Calculated properties

We ran HSE on OsSi2P4 (Cmc2_1, #36) and found that its calculated Eg is 1.71 eV.

When Ga2NP (Pmc21) is calculated with GGA-PBEsol (remark: without LO-TO splitting), the maximum zone-center phonon frequency (no LO-TO splitting) is 577 cm^-1.

When CrMnNaF6 (P4_2nm, #102) is calculated with GGA-PBE, the max. atomic moment is 4.18 μB and the Js is 0.00 T. As measured, CrMnNaF6 (phase not stated) has a saturation moment per atom of 0.67 μB (4.2 K).

We ran r²SCAN on AuKSe (Cmcm, #63) and found that its ε_elec from r2SCAN is 4.85.

We ran MACE-MPA-0 (machine-learned potential) on Ru2CaSrO6 (I-42m, #121) ((001) biaxial strain, ε = +1.2%) and found that its strain energy per atom is 1.731 meV per atom and its average of the two in-plane principal stresses (tension taken as positive) is 1.880 GPa.

We ran r²SCAN on Ir2CsSbAs (P4/nmm, #129) and found that its modulus of rigidity (G) is 34 GPa and its E-modulus is 84 GPa.

We ran GGA-PBEsol on Ir2AgNi (P4/mmm, #123) and found that its C33 is 305.6 GPa, its C44 is 121.0 GPa, its direction-averaged ωp is 6.750 eV, its ωp (basal plane) is 7.177 eV, its intraband plasma frequency ωp (E ∥ c) is 5.803 eV and its orientationally averaged ρλ figure of merit is 5.283 10⁻¹⁶ Ω m².

We ran HSE on AgSmSe2 (P3m1, #156) (remark: 4f levels left out) and found that its calculated Eg is 2.44 eV.

We ran VASP (PBEsol) on MoS2–WS2 mixed crystal with 45% WS2 and Nb impurities at a density of 10^20.43 cm⁻³ (growth conditions: 1100 °C, anion share 0.8) and found that its log₁₀ of the valence-band hole concentration in cm⁻³ is 20.43, its log10 of the solubility limit in cm⁻³ is 20.94 and its dopant supersaturation is -0.383 eV.

When beta-AlCaF5 is calculated with r²SCAN, the magnetic moment per atom is 0.00 μB/atom.

We ran r²SCAN on SrBe2P2 (I4/mmm) and found that its density ρ is 3.31 g/cm³ and its atomization energy per atom is 4.07 eV/atom.

We ran r²SCAN on BaMnCuP2 (P4/nmm) and found that its density ρ is 5.20 g/cm³, its E_compound − E_competing phases is 17 meV per atom, its atomization energy per atom is 4.03 eV/atom and its DOS at EF is 0.32 per eV per atom.

We ran HSE on HgLu2F8 (Ama2, #40) and found that its magnetic moment per atom is 0.00 μB/atom.

When Re2Sb4O13 (P2_1/c, #14) is calculated with r2SCAN+rVV10, the calculated min. direct gap is 3.14 eV.

We ran r²SCAN on CuRuTa2 (P4mm, #99) and found that its density ρ is 14.26 g/cm³, its mean distance to the closest neighbouring atom is 2.651 angstrom, its unit-cell parameter a is 3.208 angstrom, its unit cell dimension c is 5.955 angstrom and its Ta-site bond length averaged over the 14 nearest neighbours is 2.928 angstrom.

We ran r²SCAN on Ga3Ca4Si5 (Fmm2, #42) and found that its density ρ is 3.35 g/cm³, its atomization energy per atom is 3.83 eV/atom and its DOS at EF is 0.322 per eV per atom.

When CuZn2GaSe4 (I-4) is calculated with r2SCANh, the magnetic moment per atom is 0.00 μB/atom.

When Be4ThLaC4 (P4/mmm, #123) is calculated with PBEsol with the coupling to phonons, the Sommerfeld coefficient is 13.48 mJ/(mol K²).

We ran GGA-PBEsol on Mo2WNb (Fm-3m, #225) and found that its lowest ω_opt(Γ) (< 0 if imaginary) is 187.8 cm^-1, its electron-phonon coupling constant λ is 0.290 and its conduction-electron mean free path at room temperature is 16.13 nm.

We ran r²SCAN on fcc Ba and found that its atomic volume is 66.6 Å^3/atom. In the lab, Ba (Im-3m) shows a volume of 63.44 Å³/atom (300 K, diffraction).

We ran r²SCAN on δ-WN (P-6m2) and found that its density of states N(E) averaged over approximately EF ± 0.2 eV is 0.489 states/eV per atom, its mean carrier speed at the Fermi energy is 7.398 10⁵ m/s, its direction-averaged ωp is 8.523 eV, its ωp (basal plane) is 8.380 eV, its intraband plasma frequency ωp (E ∥ c) is 8.802 eV and its orientationally averaged ρλ figure of merit is 5.228 10⁻¹⁶ Ω m².

When GaNaS2 (I-42d, #122) is calculated with PET-MAD-S 1.6 (machine-learned potential), the formation enthalpy is -1.16 eV/atom.

When LiNO3 (R-3c, #167) is calculated with GGA-PBEsol, the Hill-averaged shear modulus GH is 28.66 GPa, the Young's modulus E in the Hill approximation is 70.61 GPa, the C11 is 104.3 GPa, the C12 is 29.96 GPa, the C13 is 16.89 GPa and the C33 is 69.85 GPa.

When TiZrHf2N4 (I-4m2, #119) is calculated with WC, the formation enthalpy is -2.16 eV/atom.

When RbNiSiO4 (Pna21) is calculated with PBE+U, the maximum local spin moment is 2.140 μB.

When TaTiRb2Te6 (P-3m1, #164) is calculated with r²SCAN, the atomic volume is 35.0 Å^3/atom.

We ran PBE+D3(BJ) on a 2D sheet of β-InSe (1 monolayer) and found that its cleavage energy Ecl is 0.30 J/m^2.

We ran r2SCAN+U on CuCrO2 (R-3m) and found that its max. atomic moment is 2.44 μB, its Js is 0.00 T and its E(lowest non-FM order) − E(FM) is -6 meV per magnetic atom. Experiment gives CuCrO2 (R-3m) an ordered moment of 2.8 μB (single crystal, for Cr, 5 K, neutron diffraction).

We ran GGA-PBEsol on SrF2 (Fm-3m, #225) (using the BaF2 cell parameters) and found that its mean distance to the closest neighbouring atom is 2.655 angstrom and its Sr-site bond length averaged over the 8 nearest neighbours is 2.655 angstrom.

We ran r²SCAN on TlPt6KB2 (P6/mmm, #191) and found that its density ρ is 15.31 g/cm³, its E_compound − E_competing phases is -19 meV per atom, its atomization energy per atom is 5.26 eV/atom and its DOS at EF is 0.24 per eV per atom.

When RuNa2O3 (C2/m, #12) is calculated with r2SCAN+rVV10, the density ρ is 4.92 g/cm³, the E_compound − E_competing phases is -15 meV per atom and the atomization energy per atom is 4.48 eV/atom.

When BaCaMg4P4 (P-3m1) is calculated with r²SCAN, the modulus of rigidity (G) is 43 GPa and the E-modulus is 103 GPa.